DFT results

Calculations on Cs2CuCl3 [C2/c] with r²SCAN+rVV10 yield a computed band gap of 3.02 eV. Calculations on C₄H₁₀N₄O₂ [P2₁/c, monoclinic] (+1.8% [010]/[001] shear strain) with HSE06+D3 yield a computed band gap of 5.79 eV. With GW (G0W0@r²SCAN), we obtain for Mg₄B₆O₁₃ [I-43m, cubic] a computed band gap of 8.30 eV. With PBEsol+DMFT, we obtain for NiSnF₆ [R-3, rhombohedral] (pressurized to 5 GPa) a computed band gap of 5.88 eV. Calculations on CuCo₂(PO₄)₂ [P-1, triclinic] with HSE06 yield a computed band gap of 3.39 eV. Calculations on ZrV₂Mo₃ [Cmmm, orthorhombic] with HSE06 yield a computed band gap of 0.00 eV. Calculations on RuPdNi2Si8 [P4/mmm] with HSE06 yield a computed band gap of 0.00 eV. Calculations on the (100) face of K₂MgH₃F [Immm, orthorhombic] (9.9 Å thick) with HSE06 yield a computed band gap of 3.97 eV. With HSE06, we obtain for BaCaMn₄As₄ [Pm, monoclinic] (+2% (001) biaxial strain) a computed band gap of 0.00 eV. Calculations on CaAgBi [P-62m, hexagonal] with r²SCAN+rVV10 yield a computed band gap of 0.00 eV. With HSE06, we obtain for Ir6Zn3ZrAl2 [Immm] (+1.5% biaxial strain in the (100) plane) a computed band gap of 0.00 eV. Calculations on Nb₅CN₄ [P-6m2, hexagonal] with PBEsol yield a computed band gap of 0.00 eV. With rev-vdW-DF2, we obtain for PtPd2 [Cmcm] (-1.5% uniaxial strain along [001]) a computed band gap of 0.00 eV. Calculations on MoRh₄Pt₄ [I4/mmm, tetragonal] with HSE06 yield a computed band gap of 0.00 eV. Calculations on 1T-tantalum(IV) selenide with HSE06+D3(BJ) yield a computed band gap of 0.00 eV. As measured, TaSe2 (P63/mmc) has a band gap of 0 eV (a metal, no gap). Calculations on C₂H₈CoN₂O₄Te₂ [P2₁/c, monoclinic] (pressurized to 8 GPa) with HSE06 yield a computed band gap of 1.86 eV.